Computed values

LiH4PCO3 (P21/c, No. 14), uniaxial [010] strain of +2.4%
functional: rVV10
volume per atom: 9.9 Å3/atom
measured: unstrained LiH4PCO3 (P21/c): volume = 9.95 Å³/atom (85 K, diffraction)

Mn(SO4)(OH)·2H2O (P21/c, No. 14)
functional: r2SCAN+U+rVV10
saturation magnetisation μ_0M_s: 0.37 T

Y8Sb3Te4 (C2/m)
functional: HSE06
N(E) within ~0.4 eV of EF: 0.401 states/eV per atom

ordered Zr0.5Ti0.5NiCuAl (P-4m2, No. 115)
functional: r2SCAN
worst-axis ρ0λ: 17.1 ×10⁻¹⁶ Ω m²